AlB2-type ScB2 (P6/mmm) / DFT-r2SCAN / electron-phonon resistivity at 300 K 8.8 micro-ohm cm [experiment: resistivity = 15 μΩ cm (295 K)]
L12 ZrIr3 (Pm-3m, cubic), biaxial ε∥ = +3%, (001) plane / DFT-r2SCAN / electron-phonon resistivity at 300 K 12.8 micro-ohm cm
intermetallic Pd2AgSn (P-6m2, hexagonal), keeping the Au2AgSn lattice / DFT-PBEsol / electron-phonon resistivity at 300 K 11.8 micro-ohm cm
intermetallic W7Ta (P-4m2, tetragonal) / DFT-PBEsol / electron-phonon resistivity at 300 K 17.7 micro-ohm cm
calcium osmium silicide (CaOsSi) (P4/nmm, tetragonal) / DFT-PBEsol / electron-phonon resistivity at 300 K 45.7 micro-ohm cm
intermetallic CaW2Al4 (I4/mmm, tetragonal) / DFT-r2SCAN / electron-phonon resistivity at 300 K 19.3 micro-ohm cm
hcp Re (P63/mmc), +2.4% biaxial strain in the (0001) plane / DFT-PBEsol / electron-phonon resistivity at 300 K 21.1 micro-ohm cm [experiment: unstrained Re (hcp, P63/mmc): resistivity = 19.14 μΩ cm (273 K)]
SnAs (I4mm) / DFT-r2SCAN / electron-phonon resistivity at 300 K 10.1 micro-ohm cm [experiment: SnAs (Fm-3m): resistivity = 50 μΩ cm (298 K)]
ZrBeB (P63/mmc) / DFT-PBEsol / electron-phonon resistivity at 300 K 14.4 micro-ohm cm
calcium nitride (CaN2) (I4/mmm, tetragonal) / DFT-PBEsol / electron-phonon resistivity at 300 K 15.0 micro-ohm cm
CaF2-type NiSi2, under uniaxial strain of -2.25% in the [001] direction / DFT-r2SCAN / electron-phonon resistivity at 300 K 11.5 micro-ohm cm [experiment: unstrained NiSi2 (Fm-3m): resistivity = 50 μΩ cm (approximate)]
B2 RuAl, at 2.5 GPa / DFT-PBEsol / electron-phonon resistivity at 300 K 6.5 micro-ohm cm [experiment: RuAl (Pm-3m) at ambient pressure: resistivity = 14.3 μΩ cm (polycrystal, 300 K, van der Pauw)]